{"compound": "SnCu₂Tl₂S₄", "space_group": "No. 72", "method": "r2SCAN+SOC", "r²SCAN energy gap with spin-orbit interaction [eV]": 0.32, "experimental value": "band gap 1.4 eV (powder)"}
{"compound": "GaLi₂BS₄", "space_group": "No. 82", "method": "r2SCAN+SOC", "r²SCAN energy gap with spin-orbit interaction [eV]": 3.44}
{"compound": "Ba4AsCl5", "space_group": "Immm", "method": "r2SCAN+SOC", "r²SCAN energy gap with spin-orbit interaction [eV]": 1.80}
{"compound": "CuAlP2S6", "space_group": "R3", "method": "r2SCAN+SOC", "r²SCAN energy gap with spin-orbit interaction [eV]": 2.51}
{"compound": "WAs₂O₈", "space_group": "No. 12", "method": "r2SCAN+SOC", "r²SCAN energy gap with spin-orbit interaction [eV]": 2.98}
{"compound": "β-Si3N4", "space_group": "P63/m", "method": "r2SCAN+SOC", "r²SCAN energy gap with spin-orbit interaction [eV]": 4.99, "experimental value": "Si3N4 (amorphous): band gap 5.0 eV (stoichiometric)"}
{"compound": "RbPbPO4", "space_group": "P21/m", "method": "r2SCAN+SOC", "r²SCAN energy gap with spin-orbit interaction [eV]": 3.82}
{"compound": "Na2SiO2(OH)2·5H2O", "space_group": "P21", "method": "r2SCAN+SOC", "r²SCAN energy gap with spin-orbit interaction [eV]": 5.49}
{"compound": "Hf3ZrO8", "space_group": "P-1", "method": "r2SCAN+SOC", "r²SCAN energy gap with spin-orbit interaction [eV]": 4.43}
{"compound": "C₁₄H₁₁O₄Rb", "space_group": "No. 15", "method": "r2SCAN+SOC", "r²SCAN energy gap with spin-orbit interaction [eV]": 3.73}
{"compound": "Pb₂BaS₃", "space_group": "No. 71", "method": "r2SCAN+SOC", "r²SCAN energy gap with spin-orbit interaction [eV]": 1.21}
{"compound": "PtCs₂Br₂F₄", "space_group": "No. 139", "method": "r2SCAN+SOC", "r²SCAN energy gap with spin-orbit interaction [eV]": 1.48}
{"compound": "SnTl₂LiBr₅", "space_group": "No. 36", "method": "r2SCAN+SOC", "r²SCAN energy gap with spin-orbit interaction [eV]": 2.35}
{"compound": "RbLiCdTe2", "space_group": "I-4m2", "method": "r2SCAN+SOC", "r²SCAN energy gap with spin-orbit interaction [eV]": 1.78}
{"compound": "Cd(BrO₃)₂·2H₂O", "space_group": "No. 19", "method": "r2SCAN+SOC", "r²SCAN energy gap with spin-orbit interaction [eV]": 4.74}
{"compound": "Li2BaGeTe4", "space_group": "I-42m", "method": "r2SCAN+SOC", "r²SCAN energy gap with spin-orbit interaction [eV]": 0.50}
{"compound": "PbP2O6", "space_group": "P21/c", "method": "r2SCAN+SOC", "r²SCAN energy gap with spin-orbit interaction [eV]": 4.60}
{"compound": "C10H16Br6In2P2", "space_group": "Pm", "method": "r2SCAN+SOC", "r²SCAN energy gap with spin-orbit interaction [eV]": 3.81}
{"compound": "AuPt₂S₄", "space_group": "No. 10", "method": "r2SCAN+SOC", "r²SCAN energy gap with spin-orbit interaction [eV]": 0.41}